Simulation summary

| Crystal | Symmetry | System | Theory | Calculated band gap Eg [eV] | expt. |
|---|---|---|---|---|---|
| F6Mg2Sr | P-31m | - | DFT (r2SCAN) | 8.0 | - |
| O4W2Zn | Fd-3m | -2.25% biaxial strain in the (111) plane, other dimensions held | rev-vdW-DF2 | 0.0 | - |
| AlN4Y3 | R3m | on the lattice of In3AlN4 | r²SCAN+D3(BJ) | 2.3 | - |
| AsPS4Te2 | P1 | 1 + 1 superlattice | hybrid DFT (HSE06) | 1.6 | - |
| RbTlIn2Cl4 | P2/m | +3.6% biaxial strain in the (010) plane | OFR2 | 2.0 | - |
| Na2CN2 (disodium cyanamide) | C2/m | +2% biaxial strain in the (001) plane, other dimensions held | SCAN0 | 5.0 | - |
| Nb2Ta3W | Cmmm | - | HSEsol | 0.0 | - |
| Rb6GeF12 | R-3 | - | hybrid DFT (HSE06) | 0.0 | - |
| HfO3Sn | R3m | -4.5% biaxial strain in the (0001) plane, other dimensions held | hybrid DFT (HSE06) | 3.6 | - |
| As2Ca2CsK | P4mm | - | SCAN | 1.6 | - |
| Sn2Te | Cmcm | - | DFT (r2SCAN) | 0.0 | - |
| Cr3LiO8 | C2/m | - | hybrid DFT (HSE06) | 3.3 | - |
| InBi (indium bismuthide) | I4/m | (1 1 0) face, 8.5 Å film | DFT (PBEsol) | 0.0 | - |
| BrOSeU | R3m | - | r²SCAN+rVV10 | 0.4 | - |
| O12Rb2U3Zr | R-3m | - | hybrid DFT (HSE06) | 3.8 | - |
| Bi2MnTe4 | R-3m | - | AM05 | 0.5 | band gap = 0.17 eV (single crystal, 30 K, infrared interband onset) |